Calculated properties

Task: estimate the r²SCAN result for Mn2Pd9Sn (space group P4/mmm, tetragonal) (remark: metallic, and in good metals electrons carry most of the heat).
Answer: ratio of bulk to shear moduli (K/G) 3.05, longitudinal acoustic velocity 4.67 km/s, transverse acoustic velocity 2.23 km/s, Debye-averaged speed of sound 2.51 km/s, θ_D 301 K and κ_L,min 0.83 W/mK

Task: estimate the r²SCAN result for the (102) surface of Mg2AgSn (space group P4/mmm, tetragonal) (terminated by Mg over AgSn).
Answer: surface formation energy 0.56 J/m2

Q: What does r2SCAN + spin-orbit coupling give for holes in the valence band of CaZnOS (space group P6_3mc, hexagonal)?
A: The thermopower at 600 K for a doping level of 1e+18 cm⁻³ is 662 μV/K, the thermopower at 600 K for a doping level of 1e+19 cm⁻³ is 465 μV/K, the thermopower at 600 K for a doping level of 1e+20 cm⁻³ is 272 μV/K and the thermopower at 600 K for a doping level of 1e+21 cm⁻³ is 112 μV/K.

Task: estimate the HLE16 result for LiMg2NTe (space group P4/mmm, tetragonal).
Answer: m_e* 0.17 m₀

Task: estimate the r²SCAN result for Hf4Ga3 (space group P6/mmm, hexagonal).
Answer: N(E_F) including spin-orbit coupling 0.28 per eV per atom

Task: estimate the r2SCAN + spin-orbit coupling result for electrons in MgZnO2 (space group R-3m).
Answer: thermopower at 600 K for a doping level of 1e+18 cm⁻³ -429 μV/K, thermopower at 600 K for a doping level of 1e+19 cm⁻³ -237 μV/K and thermopower at 600 K for a doping level of 1e+20 cm⁻³ -83 μV/K

Q: What does r2SCAN+rVV10 give for ScAl7N8 (space group Cm, monoclinic)?
A: The cell volume per atom is 10.8 Å^3/atom.

Q: What does r²SCAN give for ZnPO3F (space group P-1)?
A: The m_e* is 0.54 m₀.

Task: estimate the r2SCAN+rVV10 result for melt-quenched amorphous Sn0.45In0.42Zn0.13O1.66 (remark: a learned potential made the glass; this method failed its lab check; its conductivities tend to be low).
Answer: thermal conductivity at 100 K from Allen-Feldman theory 0.463 W/mK, thermal conductivity at 150 K from Allen-Feldman theory 0.609 W/mK, thermal conductivity at 200 K from Allen-Feldman theory 0.709 W/mK, thermal conductivity at 250 K from Allen-Feldman theory 0.778 W/mK, thermal conductivity at 400 K from Allen-Feldman theory 0.882 W/mK and thermal conductivity at 500 K from Allen-Feldman theory 0.913 W/mK

Q: What does r²SCAN give for LiErP4O12 (space group C2/c, monoclinic) (at 300 K)?
A: The heat-carrier mean free path (median) is 23 nm, the median group speed of heat-conducting phonon modes is 3.0 km/s and the median relaxation time τ of the heat carriers is 7.1 ps.

Task: estimate the r²SCAN result for the (111) surface of Th2C (space group Fd-3m, cubic).
Answer: surface formation energy 1.00 J/m2

Task: estimate the BEEF-vdW result for HgGeSb2 (space group R-3m, rhombohedral) (remark: without LO-TO splitting).
Answer: ω_max(Γ) 125 cm-1

Q: What does r2SCAN+U and HSE06 give for MnFe3Te4 (space group Cm, monoclinic) (remark: signs depend on the cell's orientation)?
A: The piezoelectric strain tensor component d11 is -0.7 pC/N, the piezoelectric strain tensor component d12 is 0.2 pC/N, the piezoelectric strain tensor component d13 is 0.7 pC/N, the piezoelectric strain tensor component d15 is 4.7 pC/N, the piezoelectric strain tensor component d24 is -3.4 pC/N and the piezoelectric strain tensor component d26 is 3.8 pC/N.

In experiments on NiAl (Pm-3m), the bulk modulus is 158 GPa.
Task: estimate the r²SCAN result for B2 NiAl (space group Pm-3m, cubic).
Answer: bulk modulus K 178 GPa

Q: What does r²SCAN give for Ba2AgAl3Sn4 (space group P-4m2, tetragonal)?
A: The main component V_zz of the EFG tensor at Ba is -2.56 ×10²¹ V/m², the η of the EFG at Ba is 0.59, the magnitude of C_Q(Ba) is 14.6 MHz, the highest ν_NQR(Ba) is 7.74 MHz, the main component V_zz of the EFG tensor at Ag is -2.61 ×10²¹ V/m² and the η of the EFG at Ag is 0.00.

Task: estimate the r²SCAN result for SrIrIn2 (space group Cmcm).
Answer: real permittivity ε′ at 633 nm -4.5 and ε″(633 nm) 14

Task: estimate the r²SCAN result for Sr2BiMgO6 (space group P21/c).
Answer: net spin moment 0.10 μB/atom

Task: estimate the r²SCAN result for CaCu2SiS4 (space group I-42m).
Answer: ΔE(VB1–VB2) 0.41 eV

Q: What does r²SCAN give for Ir2CrGa (space group P4/mmm, tetragonal)?
A: The ħω_p is 4.46 eV, the √⟨v_F²⟩ is 5.74 ×10⁵ m/s, the electrical resistivity times electron MFP is 15.5 ×10⁻¹⁶ Ω m², the minimum unscreened plasma frequency is 3.89 eV, the largest principal value of ω_p is 4.72 eV and the product of bulk resistivity and mean free path (ρ_0λ) along the optimal axis is 15.2 ×10⁻¹⁶ Ω m².

Q: What does r2SCAN+U give for ZrV3O9 (space group Cc, monoclinic)?
A: The modulus of rigidity (G) is 24 GPa and the Young's modulus is 59 GPa.

Task: estimate the r²SCAN result for Na2AgPbF8 (space group Cmmm, orthorhombic).
Answer: n(F 2p) per atom summed over filled states 5.6 and mean energy of the filled fluorine 2p states measured from the valence band edge -2.89 eV

Q: What does PBE0 give for F on O's site next to a vacancy of Al in alpha-Al2O3 (space group R-3c) (remark: F_O–v_Al(+3) can rearrange into a lower defect; the host may rearrange around F_O–v_Al(+3); v_Al(+2) can rearrange into a lower defect; the host may rearrange around v_Al(+2); v_Al can rearrange into a lower defect)?
A: The E_bind (> 0 is attractive) for (F_{O}-V_{Al})^{3+} formed from F_{O}^{+} + V_{Al}^{2+} is 0.27 eV.

Q: What does r²SCAN give for NaC3O3N3H3Cl (space group P6_3/mmc, hexagonal)?
A: The energy above the ground-state hull is 0.0 meV atom⁻¹, the energy of cohesion is 4.82 eV atom⁻¹ and the ρ is 1.92 g/cc.

Q: What does r2SCAN+rVV10 give for CuAlP2S6 (space group R3, rhombohedral) (at 300 K)?
A: The phonon frequency at which cumulative κ_lat reaches 50% of the total is 45 cm-1 and the phonon frequency at which cumulative κ_lat reaches 90% of the total is 98 cm-1.